DFT results

- GaInS$_3$ (Cmc2$_1$, orthorhombic), In$_\text{Ga}$: r²SCAN+rVV10 with HSE06 band edges donor level (+1/0) above E$_v$ 0.10 eV, donor level (+1/0) below E$_c$ 2.67 eV
- CrN$_4$WZn$_2$ (P3m1, trigonal), 1/1 SL: WC DOS near E$_F$ (about ±0.4 eV) 0.128 states/eV per atom
- WB4 (P63/mmc): revPBE+D3 polycrystalline shear modulus G 233 GPa, polycrystalline Young's modulus E 561 GPa, isotropic Poisson's ratio 0.203, stiffness matrix element C11 595 GPa, stiffness matrix element C12 134 GPa, stiffness matrix element C13 104 GPa
- Be$_3$Mn$_4$O$_{12}$SSi$_3$ (P-43n, cubic): GGA-PBEsol (remark: not the ground state) cell volume per atom 12.2 Å³ per atom; vs lab value: volume 12.14 Å³/atom (diffraction)